formula & space group & case & measured & theory & theoretical VBM–CBM gap [eV] \\
\hline
Pb₂TiSiO₆ & P4/mmm, #123 & - & - & HSE06 hybrid DFT & 1.96 \\
ZrSnS3 & Pnma & - & band gap 1.21 eV (powder, optical measurement) & GW (G₀W₀@r2SCAN) & 1.80 \\
Na₄W₅S₂₀ & P1, #1 & - & - & HSE06 hybrid DFT & 1.90 \\
Sr₂P₄O₁₂·6H₂O & P1̄, #2 & - & - & r2SCAN meta-GGA & 6.18 \\
LaOH & R-3m & - & - & HSE06 hybrid DFT & 4.19 \\
Ag₄CuF₆ & P4/mnc, #128 & - & - & r2SCAN meta-GGA & 0.66 \\
Rb₂PbCd₂Te₄ & C2/m, #12 & in the Rb₂PbCd₂Se₄ lattice & - & DFT (PBEsol) & 0.99 \\
Sc₄CoNi₂ & I4/mmm, #139 & - & - & r2SCAN meta-GGA & 0.00 \\
BeCu₂SiSe₄ & I4̄2m, #121 & - & - & SCAN & 0.98 \\
LiMn₂SnO₆ & P1, #1 & - & - & HSE06 hybrid DFT & 1.20 \\
Pt₆SnPb & Fm3̄m, #225 & superlattice with 1/1 periodicity & - & HSE06 hybrid DFT & 0.00 \\
TlTaS4 & C2/c & - & - & HSE06 hybrid DFT & 1.67 \\
In₅Te₆ & C2/m, #12 & -4.5% equibiaxial strain in (010) & - & WC & 0.00 \\
PdAu2Sn2 & C2/c & (001) surface, 6.6 Å film & - & HISS & 0.00 \\
La2ZnMnO6 & P21/c & - & - & HSE06 hybrid DFT & 3.48 \\
Cu₃TaSe₃Te & R3m, #160 & - & - & HSE06 hybrid DFT & 2.19 \\
MgF2 & Pa-3 & - & MgF2 (P42/mnm): optical gap 11.8 eV (single crystal, approximate one-photon absorption edge) & DD-r2SCANH & 13.43 \\
CaSbSe₂F & P4/nmm, #129 & - & - & rev-vdW-DF2 & 0.00 \\
NbS₄ & C2/c, #15 & - & - & HSE06 hybrid DFT & 1.60 \\
HZO & P2₁2₁2₁, #19 & - & - & DD-RSH-CAM with spin-orbit coupling & 6.58 \\
InGa2Br8 & C2/m & - & - & r2SCAN+rVV10 & 0.41 \\
YLuCd₂P₂O₂ & P2/m, #10 & - & - & BEEF-vdW & 0.85 \\
cavoite (CaV₃O₇) & - & - & - & HSE06 hybrid DFT & 3.88 \\
K₄Zn₃PdF₁₂ & Im3̄m, #229 & - & - & HSE06 hybrid DFT & 3.91 \\
HfV₃O₆ & R3̄, #148 & -2.4% equibiaxial strain in (0001) & - & HSE06 hybrid DFT & 2.46 \\
In₃P₂As & P4̄m2, #115 & P4̄m2 atomic arrangement with 44% mixed pairs & - & HSE06 hybrid DFT & 1.03 \\
lithium tin trichloride & R3c, #161 & - & - & HSE06 hybrid DFT & 4.71 \\
BaRhCuSb₂ & P4/nmm, #129 & - & - & HSE06 hybrid DFT & 0.00 \\
Rb₃OBr & Pnma, #62 & - & - & r2SCAN+rVV10 & 1.59 \\
GeSbSe₃ & R3̄, #148 & - & - & sX-LDA & 0.37 \\
Li2TiN2 & P-3m1 & - & - & HSE06 hybrid DFT & 1.90 \\
Cr₂S₃Se & P3m1, #156 & - & - & MN15 & 2.08 \\